{"compound": "Rb2PuI2Br4", "space_group": "C2/m, No. 12", "method": "r²SCAN+U", "formation enthalpy [eV/atom]": -1.70}
{"compound": "ordered Cs0.5Rb1.5CdPb", "space_group": "Pm, No. 6", "method": "r2SCAN", "computed bandgap [eV]": 0.34}
{"compound": "YBiOSe2", "space_group": "P4/nmm, No. 129", "method": "HSE06", "computed bandgap [eV]": 1.01}
{"compound": "InTeSe", "space_group": "P2_1/c, No. 14", "method": "r²SCAN+rVV10", "elastic shear modulus [GPa]": 13.5, "elastic modulus [GPa]": 33.2, "Poisson's ratio": 0.23, "crystal density [g/cm3]": 5.80, "bulk modulus (K) [GPa]": 19.6, "universal anisotropy": 2.1}
{"compound": "Nb3Ni2Pt3", "space_group": "Immm", "method": "r2SCAN", "nearest-neighbour Nb–Ni distance [angstrom]": 2.59, "nearest-neighbour Ni–Pt distance [angstrom]": 2.65, "Pt–Pt nearest-neighbor distance [angstrom]": 2.80, "nearest-neighbour Nb–Pt distance [angstrom]": 2.81}
{"compound": "HgBeS2", "space_group": "I-42d, No. 122", "method": "r2SCAN", "maximum polar LO phonon wavenumber [cm-1]": 567}
{"compound": "rock-salt AgF", "space_group": "Fm-3m, No. 225", "system": "electron carriers", "method": "HSE06 + spin-orbit coupling", "Seebeck coefficient at 300 K and a carrier concentration of 1e+18 cm⁻³ [uV/K]": -384, "Seebeck coefficient at 300 K and a carrier concentration of 1e+19 cm⁻³ [uV/K]": -195, "Seebeck coefficient at 300 K and a carrier concentration of 1e+20 cm⁻³ [uV/K]": -59}
{"compound": "La3NiGa5", "space_group": "P-62m, No. 189", "method": "r2SCAN", "nearest-neighbour Ni–Ga distance [angstrom]": 2.75, "Ga–Ga nearest-neighbor distance [angstrom]": 2.82, "nearest-neighbour La–Ni distance [angstrom]": 2.87}
{"compound": "Mn2VSbO6", "space_group": "P2_1/c, No. 14", "system": "temperature: 600 K", "method": "r²SCAN+U", "a-axis lattice thermal conductivity [W m⁻¹ K⁻¹]": 2.7, "LTC along the b-axis [W m⁻¹ K⁻¹]": 2.7, "lattice thermal conductivity along [001] [W m⁻¹ K⁻¹]": 2.6}
{"compound": "delafossite PdCoO2", "space_group": "R-3m, No. 166", "system": "at 7.5 GPa", "method": "PBEsol", "phonon resistivity ρph perpendicular to c at T = 300 K [uOhm cm]": 2.397, "phonon-limited electrical resistivity ρc at 300 K [uOhm cm]": 561.5, "EPC constant λ": 0.048, "mean free path of electrons at 300 K [nm]": 58.97, "measured": "PdCoO2 (R-3m) at ambient pressure: resistivity 1070 μΩ cm (single crystal, along c, 300 K); PdCoO2 (delafossite, R-3m) at ambient pressure: resistivity 2.6 μΩ cm (in the basal plane, 300 K, transport)"}
{"compound": "alpha-GeSe", "space_group": "Pnma", "system": "Se vacancy", "method": "r²SCAN+rVV10 with HSE06 band edges", "ZPL energy for electron capture by the +2 charge state [eV]": 0.85, "relaxation energy for electron capture in charge state +2 [eV]": 0.38, "average phonon energy for electron capture in charge state +2 [meV]": 9, "lower bound on the HR factor for electron capture at charge +2": 42.2, "classical ΔEb for nonradiative electron capture at charge +2 [eV]": 0.15, "emission peak energy for radiative electron capture in charge state +2 [eV]": 0.48}
{"compound": "K2MnFeCl6", "space_group": "I4/m, No. 87", "method": "r²SCAN+U", "computed Eg^dir [eV]": 2.90}
{"compound": "Sc3NiAl3Si2", "space_group": "P-62m, No. 189", "method": "vdW-DF2", "N(E) within ~0.2 eV of EF [states/eV per atom]": 0.520}
{"compound": "Ca2ZnIn", "space_group": "Fm-3m, No. 225", "method": "r2SCAN", "volume [Å3/atom]": 26.5}
{"compound": "amorphous Ta28.57O71.43", "system": "C interstitial, averaged over sites", "method": "HSE06", "remark": "this method failed its lab check; a learned potential made the glass", "defect U_eff, charge state +1 [eV]": -0.32, "defect U_eff, charge state 0 [eV]": 0.19, "defect U_eff, charge state -1 [eV]": -0.15, "defect U_eff, charge state -2 [eV]": 0.46, "defect U_eff, charge state -3 [eV]": -0.95}
{"compound": "Y2MgSb4", "space_group": "P-4m2, No. 115", "method": "r²SCAN+rVV10", "electric field gradient Vzz at Y [×10²¹ V/m²]": 4.07, "yttrium electric field gradient (EFG) asymmetry parameter": 0.39, "electric field gradient Vzz at Mg [×10²¹ V/m²]": -0.63, "magnesium electric field gradient (EFG) asymmetry parameter": 0.00, "Mg quadrupolar coupling constant CQ (absolute value) [MHz]": 3.05, "highest zero-field quadrupole resonance frequency of the Mg nuclei [MHz]": 0.914}
{"compound": "Pd11Ag24Sb", "space_group": "Cm", "system": "dilute Sb solute", "method": "r2SCAN", "remark": "with the Sb on Ag", "dopant heat of solution ΔH_sol [eV]": -0.34, "dissolution energy per dopant atom at saturation [eV]": 1.17, "volume change per dopant atom [Å³]": 5.8, "binding energy E_bind between a dopant atom and a vacancy [eV]": 0.62}
{"compound": "rock-salt PbS", "system": "H interstitial, defect formation energy minimized over growth conditions", "method": "r²SCAN+rVV10 with HSE06 band edges", "formation energy E_f of the defect with charge +1 for a Fermi level at the top of the valence band [eV]": 1.17, "formation energy E_f of the defect with charge -1 for a Fermi level at the top of the valence band [eV]": 2.55}
{"compound": "TaV2Ge2", "space_group": "P4/mbm, No. 127", "system": "uniaxial strain ∥ [100]: +1%", "method": "LAK", "volume [Å3/atom]": 15.3}
{"compound": "TaNb2W", "space_group": "P2/m, No. 10", "method": "r2SCAN", "(ρλ)_max (worst transport axis) [×10⁻¹⁶ Ω m²]": 6.82}
{"compound": "Li2FeO3", "space_group": "C2/c", "method": "r²SCAN+U", "crystal density [g/cm3]": 3.92, "E_compound − E_competing phases [meV per atom]": 8}
{"compound": "AlV2O4(101) surface", "space_group": "I4_1/amd, No. 141", "system": "terminated by a half layer of V, with Al beneath", "method": "r2SCAN", "mean tensile surface stress (τ11 + τ22)/2 [N/m]": -1.1}
{"compound": "diamond cubic Si", "space_group": "Fd-3m", "system": "Au on Si's site next to In on Si's site", "method": "r2SCAN", "remark": "at or just beyond a band edge in HSE06", "trap level Et − Ev (2+/+) [eV]": -0.18}
{"compound": "Y3Ni2CuAl3", "space_group": "P-62m", "method": "r2SCAN", "formation enthalpy [eV/atom]": -0.56}